First-principles data

## Sr2IrNbO6 (#12), free carriers (electrons)
HSE06 + spin-orbit coupling results
S (300 K, doping 1e+18 cm⁻³): -600 μV/K
S (300 K, doping 1e+19 cm⁻³): -403 μV/K
S (300 K, doping 1e+20 cm⁻³): -215 μV/K
S (300 K, doping 1e+21 cm⁻³): -53 μV/K

## Fe3Pt4Ag (#123), double counting: fixed, kelvin: 600
r2SCAN+DMFT at 600 K with a fixed double counting results
magnetic-ion contribution to the states at the poorer edge of the DMFT gap (0 if there is no gap or a wide band sets it): 0.00 %

## La2CuAl7 (#99)
r²SCAN results
interband imaginary permittivity ε″ at 3 eV: 19
interband imaginary permittivity ε″ at 5 eV: 7.5

## K2PbZnCl6 (#148)
r2SCAN+rVV10 results
effective hole mass parallel to the ab plane: 1.0 m_e
hole effective mass along c: 1.1 m_e

## Hg2Zn3SeTe4 (#160)
PET-OMAD-S+D3(BJ) (machine-learned potential) results
remark: without LO-TO splitting
highest optical phonon frequency at Γ: 202 1/cm

## BaSc4O6 (#63)
r²SCAN results
σ_abs/V for a small spherical nanoparticle in water at λ = 400–700 nm: 17 μm²/μm³
σ_abs/V for a small spherical nanoparticle in water at λ = 700–1350 nm: 30 μm²/μm³

## BaSrCu3CmO7 (#25)
HSE06 results
calculated bandgap energy: 0.0 eV

## CsCl-type FeSi, isolated Sb impurity
r²SCAN results
ΔH_sol(Sb): 3.82 eV
solution energy of Sb at the solubility limit: 3.82 eV
relaxation volume of the Sb solute: 11.3 Å^3
ΔH_sol(saturation) − ΔH_sol(elemental reference): 0.00 eV

## CaZnSiTe4 (#82)
r²SCAN results
mean high-frequency relative permittivity: 6.401
n∞ (orientational average): 2.530

## Ca2Mg3Au9 (C222)
r²SCAN results
average volume per atom: 19 Å^3/atom

## Dy2NiAs2 (P63/mmc)
r²SCAN results
Dy 5d orbital occupancy per atom: 2.1
Ni 3d orbital occupancy per atom: 9.0
barycentre of the filled part of the Ni 3d band referenced to the Fermi energy: -1.67 eV
As 4s orbital occupancy per atom: 1.5
barycentre of the filled part of the As 4s band referenced to the Fermi energy: -11.22 eV
As 4p orbital occupancy per atom: 3.9

## ZrGeO4 (#88), (001) in-plane biaxial strain of -1.5%
rigid-ion Morse (force field) results
average volume per atom: 10 Å^3/atom
experiment: unstrained ZrGeO4 (I41/a): volume 10.41 Å³/atom (diffraction)

## wurtzite InSb (P63mc), In vacancy, in the growth that favours it most
r2SCAN+rVV10 with HSE06 band edges results
remark: further charges may be stable
defect formation energy at mid-gap: 2.27 eV

## NiVSe2 (#14)
r2SCAN+rVV10 results
unsigned quadrupole coupling constant (QCC) of V: 4.15 MHz
highest V NQR frequency: 0.816 MHz

## PtBS (#14), temperature: 300
Boltzmann equation in PET-MAD, on a structure that the potential relaxed and DFT didn't results
ratio of coherences' conductivity κC to total lattice thermal conductivity at 300 K (Boltzmann equation, machine-learned force field): 0.28 %
MLIP-BTE ratio of four-phonon to total scattering for heat-conducting modes at T = 300 K: 3.5 %
mean free path above which phonons carry half of the heat at 300 K (Boltzmann transport, machine-learned potential): 165.3 nm
phonon thermal conductivity along a at 300 K from the BTE with MLIP force constants: 16.39 W/(m K)
κL along b at 300 K (BTE, MLIP): 37.44 W/(m K)
c-axis phonon thermal conductivity κph at T = 300 K (Boltzmann transport equation, MLFF): 27.54 W/(m K)

## C16H12I2N4O2 (P-1)
r2SCAN+rVV10 results
calculated Eg^dir: 1.10 eV
calculated SOC-corrected band gap: 1.01 eV

## CuSbS (#31)
r²SCAN results
interband imaginary permittivity ε″ at 3 eV: 12
interband imaginary permittivity ε″ at 5 eV: 6.7

## M'-YTaO4 (P2/c)
HSE06 results
average volume per atom: 12 Å^3/atom
experiment: volume 12.25 Å³/atom (diffraction)

## Ti3CSbN (#164)
r²SCAN results
Ti 3d orbital occupancy per atom: 2.8
barycentre of the filled part of the Ti 3d band referenced to the Fermi energy: -3.05 eV
C 2p orbital occupancy per atom: 3.4
barycentre of the filled part of the C 2p band referenced to the Fermi energy: -3.61 eV
Sb 5s orbital occupancy per atom: 1.6
barycentre of the filled part of the Sb 5s band referenced to the Fermi energy: -10.37 eV

## Co3IrGe6Te2 (P1), (001) surface
r²SCAN results
surface energy σ: 0.7 J/m^2

## PtPb3SeTe3 (#160)
GFN1-xTB (tight binding) results
remark: doubtful: it relaxed to a cell whose proportions differ from the given one's by over 8%
lowest zone-center optical phonon frequency (negative if imaginary): 48.43 1/cm

## LaYSe3 (Pnma), (001) surface, ending in Y over Se
r2SCAN+rVV10 results
perpendicular relaxation of the outermost yttrium atoms away from the slab's central plane: -0.47 Å

## MgZn3O4 (Cm), Cl on O's site, site 2a at 0.31 0 0.3, in the growth that favours it most
r2SCAN with HSE06 band edges results
defect formation energy at mid-gap: -0.28 eV

## CaAg3Ni4O12 (Im-3)
r2SCAN+U results
magnetic moment on the nickel atom: 1.07 Bohr magnetons
magnetic moment on the oxygen atom: -0.11 Bohr magnetons